crystal & space group & case & expt. & functional & calculated band gap [eV] \\
\hline
ordered Mg$_{0.25}$Cd$_{0.25}$Zn$_{0.5}$Se & P$\bar{4}$2m & - & - & DD-RSH-CAM+SOC & 2.76 \\
Li4MnGeO6 & C2 & - & - & HSE & 4.33 \\
tetragonal LiYO2 & I41/amd & - & - & DD-RSH-CAM with spin-orbit coupling & 7.50 \\
KCe$_2$Br$_6$ & C2/m & - & - & HSE & 0.65 \\
ordered Sr$_{0.5}$Ca$_{0.5}$Ni$_5$ & Pmmm & - & - & r²SCAN & 0.00 \\
Bi$_3$Se$_4$ & R$\bar{3}$m & -2% axial strain in the [0001] direction & - & TM & 0.00 \\
Y$_4$W$_2$Al$_3$C$_3$ & C2/c & - & - & r²SCAN & 0.00 \\
Ni$_2$B & P6$_3$/mmc & - & Ni2B (I4/mcm): band gap 0 eV (metallic, no gap) & HSE & 0.00 \\
ZrPd$_6$Si$_4$ & P$\bar{6}$m2 & - & - & HSE & 0.00 \\
RbTlHg$_2$F$_8$ & P2/m & - & - & HSE & 3.56 \\
cadmoselite (CdSe) & - & (10$\bar{1}$0)-plane biaxial strain: -1% & unstrained CdSe (P63mc): band gap 1.7 eV (bulk) & HSE & 1.58 \\
FeAsO$_2$Cl & P2$_1$/m & - & - & HSE & 3.52 \\
Ca2CoNpO6 & P21/c & - & - & r²SCAN+U & 2.21 \\
ordered W$_{0.5}$Mo$_{0.5}$S$_{0.5}$SeTe$_{0.5}$ & P3m1 & (0001)-plane biaxial strain: -2% & - & BEEF-vdW & 0.00 \\
TiSi & C2/c & - & TiSi (Pnma): band gap 0 eV (metallic, no gap) & AM05 & 0.00 \\
SeO2 & Pmc21 & +2% biaxial strain in the (010) plane, other dimensions held & - & r²SCAN+D3(BJ) & 3.88 \\
GeN & Pnnm & - & - & HSE & 2.00 \\
BaMgSe2 & R3m & - & - & HSE12s & 2.72 \\
YFeB & P4/nmm & at 4 GPa & - & DFT-LDA & 0.00 \\
ordered Ga$_{0.75}$Al$_{0.25}$P & R3m & -2.4% axial strain in the [0001] direction & - & HSEsol & 1.90 \\
Ca2CuO3 & Immm & - & band gap 1.7 eV (electron spectroscopy) & vdW-DF-cx & 0.15 \\
Na3Tl3NiBr8 & R-3m & - & - & HSE & 2.89 \\
CdSiF$_6$ & R$\bar{3}$ & - & - & HSE & 7.43 \\
post-aragonite SrCO$_3$ & Pmmn & - & - & HSE & 6.59 \\